First-principles data

According to r2SCAN meta-GGA, LiZnInAsP in Pmm2 has a shear modulus G of 39 GPa and a Young modulus of 98 GPa.
According to r2SCAN+rVV10, KTm2Cu3Se5 in Cmcm, no. 63 has a shear modulus G of 33 GPa and a Young modulus of 84 GPa.
At the r2SCAN meta-GGA level, Mn<sub>11</sub>Ge<sub>8</sub> in Pnma shows a shear modulus G of 62.6 GPa, a Young modulus of 149 GPa, a ν of 0.19, a ρ of 7.35 g/cc, a bulk modulus −V(∂P/∂V) of 80.2 GPa and an elastic anisotropy index Aᵁ of 0.25. In the lab, it shows a density of 7.38 g/cm³ (orthorhombic).
At the r2SCAN meta-GGA level, Sc3RhPt2Ga3 in P-62m shows a shear modulus G of 45.5 GPa, a Young modulus of 122 GPa, a ν of 0.35, a ρ of 9.11 g/cc, a bulk modulus −V(∂P/∂V) of 127 GPa and an elastic anisotropy index Aᵁ of 1.0.
At the r2SCAN meta-GGA level, Dy4RhIn in F-43m shows a shear modulus G of 33.8 GPa, a Young modulus of 86.8 GPa, a ν of 0.28, a ρ of 9.21 g/cc, a bulk modulus −V(∂P/∂V) of 66.9 GPa and an elastic anisotropy index Aᵁ of 0.00.
According to r2SCAN meta-GGA, ScMgSb in P4/nmm has a shear modulus G of 30.7 GPa, a Young modulus of 77.9 GPa, a ν of 0.27, a ρ of 4.41 g/cc, a bulk modulus −V(∂P/∂V) of 53.5 GPa and an elastic anisotropy index Aᵁ of 0.25.
According to r2SCAN meta-GGA, CaLaAu<sub>2</sub> in Fm-3m has a shear modulus G of 22.3 GPa, a Young modulus of 60.2 GPa, a ν of 0.35, a ρ of 9.44 g/cc, a bulk modulus −V(∂P/∂V) of 67.3 GPa and an elastic anisotropy index Aᵁ of 0.00.
According to r2SCAN meta-GGA, CsLaTaNbO<sub>7</sub> in Cm has a shear modulus G of 42 GPa and a Young modulus of 106 GPa.
According to r2SCAN meta-GGA, Mn<sub>4</sub>Pd<sub>5</sub>Pt in C2/m has a shear modulus G of 67.1 GPa, a Young modulus of 176 GPa, a ν of 0.31, a ρ of 10.6 g/cc, a bulk modulus −V(∂P/∂V) of 155 GPa and an elastic anisotropy index Aᵁ of 0.96.
At the r2SCAN meta-GGA level, SrIrSn<sub>2</sub> in Cmcm shows a shear modulus G of 37.1 GPa, a Young modulus of 93.8 GPa, a ν of 0.26, a ρ of 8.82 g/cc, a bulk modulus −V(∂P/∂V) of 60.7 GPa and an elastic anisotropy index Aᵁ of 0.93.
According to r2SCAN meta-GGA, Pd2ZrO6 in P-31m has a shear modulus G of 92.9 GPa, a Young modulus of 244 GPa, a ν of 0.31, a ρ of 6.53 g/cc, a bulk modulus −V(∂P/∂V) of 212 GPa and an elastic anisotropy index Aᵁ of 0.77.
At the r2SCAN+U level, Mn<sub>3</sub>V<sub>2</sub>O<sub>8</sub> in Cmce shows a shear modulus G of 50.4 GPa, a Young modulus of 132 GPa, a ν of 0.31, a ρ of 4.24 g/cc, a bulk modulus −V(∂P/∂V) of 112 GPa and an elastic anisotropy index Aᵁ of 0.05. In the lab, it shows a bulk modulus of 116 GPa (high-pressure XRD to 12 GPa).